Calculated properties

Task: estimate the r2SCAN result for B2 AuCd (Pm-3m).
Answer: cell volume per atom 18.8 A^3/atom
In experiments on it, the volume is 18.30 Å³/atom (diffraction).